Q: What does r²SCAN give for GdC2 [Cmcm]?
A: The density is 7.95 g/cm³, the cohesive energy is 6.69 eV/atom and the states at Fermi level is 0.158 per eV per atom.
Experiment gives GdC2 (I4/mmm) a density of 6.939 g/cm³ (X-ray).

Task: estimate the LDA result for Ag2AlGaS4 [I-4].
Answer: hole mass (harmonic mean over directions) 0.482 m_e, shear modulus (Hill average) 22.63 GPa, Young's modulus (Hill average) 62.00 GPa, elastic constant C11 101.9 GPa and elastic constant C12 72.39 GPa

Q: What does r²SCAN give for Cr4GaSe8 [F-43m]?
A: The largest spin moment on one atom is 2.297 μB.

Task: estimate the r²SCAN result for CrO2 [C2/m].
Answer: volume 10 Å³/atom
When CrO2 (P42/mnm) is measured, the volume is 9.50 Å³/atom (diffraction).

Task: estimate the r²SCAN result for K3YF6 [Fm-3m].
Answer: lowest optical vibration -112 cm⁻¹

Task: estimate the PBEsol result for TaMo3 [Pm-3m] (remark: without LO-TO splitting).
Answer: highest zone-center phonon 222 cm-1

Task: estimate the r²SCAN result for La2Ni17 [R-3m].
Answer: volume 13 Å³/atom

Q: What does r²SCANh give for Sr2Mn2O5 [Pbam]?
A: The calculated band gap is 2.7 eV.

Q: What does r²SCAN give for RbGeH3 [R3m]?
A: The calculated band gap is 2.3 eV.

Q: What does r²SCAN give for Na2CdSnO4 [P2/m]?
A: The Fröhlich coupling α of the electrons is 1.78, the binding of the electrons' large polaron is 96.5 meV, the Fröhlich coupling α of the holes is 7.24, the mean energy of the longitudinal polar phonons is 53 meV, the electronic permittivity behind the polarons is 3.61 and the static permittivity behind the polarons is 11.7.

Q: What does r²SCAN+U fit to orders give for Fe2OF3 [C2/m] (transition: Curie)?
A: The Curie-Weiss temperature by the fit to orders is -550 K and the magnon bandwidth by the fit to orders is 67 meV.

Q: What does HSEsol give for BaMg2Sb2 [I4/mmm]?
A: The formation energy is -0.9 eV/atom.

Q: What does HSE06 give for NaPt2Se3 [R-3m]?
A: The calculated least direct gap is 1.34 eV.

Task: estimate the r²SCAN result for YCo4In [F-43m].
Answer: calculated band gap 0.0 eV

Task: estimate the r²SCAN result for Sc4(SO4)5(S2O3) [P1].
Answer: formation energy -2.1 eV/atom

Task: estimate the r²SCAN result for Cs2ZrI6 [Fm-3m].
Answer: density 4.49 g/cm³, energy above competing phases -83 meV/atom and cohesive energy 3.10 eV/atom